Computed values

* trigonal VInMgCl6 [#149], neutral vanadium interstitial, 27 atoms/cell: r2SCAN+rVV10 DOS near EF (about ±0.4 eV) 0.274 states/eV per atom, spin polarisation near the Fermi level 99.57 %, net spin magnetic moment per cell 11 Bohr magnetons, maximum site-projected spin moment 2.438 Bohr magnetons
* Cr23C6-type Al3Co20B6: OFR2 DOS near EF (about ±0.4 eV) 0.963 states/eV per atom, spin polarisation near the Fermi level -43.26 %, maximum site-projected spin moment 1.221 Bohr magnetons [observed: ordered moment = 0.6 μB (for Co, thermomagnetic measurement)]
* tetragonal CrN [#139]: LDA DOS near EF (about ±0.4 eV) 0.861 states/eV per atom, maximum site-projected spin moment 1.697 Bohr magnetons [observed: CrN (orthorhombic, Pnma): ordered moment = 2.4 μB (for Cr)]
* hexagonal Au15Pt [#187], zinc at the gold position (site 2 of 5), dopant: Zn, 2.22%: LDA DOS near EF (about ±0.4 eV) 0.295 states/eV per atom
* trigonal W2Ta5CN6 [#156], oxygen at the nitrogen position (site 3 of 6), dopant: O, 4.17%: r2SCAN+SOC DOS near EF (about ±0.4 eV) 0.285 states/eV per atom
* hexagonal Nb3Te4 [#176], scandium at the niobium position, dopant: Sc, 16.7%: PBEsol DOS near EF (about ±0.4 eV) 0.459 states/eV per atom
* orthorhombic Ag2Ta3 [#69]: optB88-vdW DOS near EF (about ±0.4 eV) 0.603 states/eV per atom
* hexagonal Ni6ScGe4 [#187]: HSE06 DOS near EF (about ±0.4 eV) 0.367 states/eV per atom
* trigonal NbTi4S5Se5 [#156]: rVV10 DOS near EF (about ±0.4 eV) 0.428 states/eV per atom, shear modulus (VRH average) 25.50 GPa, Young's modulus E in the Hill approximation 63.39 GPa, elastic tensor component C11 123.9 GPa, elastic tensor component C12 29.73 GPa, elastic tensor component C13 14.61 GPa
* orthorhombic In3AlNPAs2 [#38]: TM DOS near EF (about ±0.4 eV) 0.158 states/eV per atom
* monoclinic CdGeAs2 [#5]: vdW-DF-cx DOS near EF (about ±0.4 eV) 0.238 states/eV per atom
* rhombohedral Fe2BiLaO6 [#155]: BEEF-vdW DOS near EF (about ±0.4 eV) 0.569 states/eV per atom, spin polarisation near the Fermi level -52.64 %, maximum site-projected spin moment 3.283 Bohr magnetons
* orthorhombic Sc5Sb4Se [#71], neutral scandium interstitial, 30 atoms/cell: r2SCAN+SOC DOS near EF (about ±0.4 eV) 0.471 states/eV per atom
* tetragonal GaZnAu2Sr [#119]: OFR2 DOS near EF (about ±0.4 eV) 0.455 states/eV per atom
* rhombohedral Pd3Ta [#166]: MVS DOS near EF (about ±0.4 eV) 1.331 states/eV per atom
* NbCo2 [Fd-3m], Na substituting for Nb, 1 in 8: MS-B86bl DOS near EF (about ±0.4 eV) 1.220 states/eV per atom, spin polarisation near the Fermi level -12.37 %, maximum site-projected spin moment 0.882 Bohr magnetons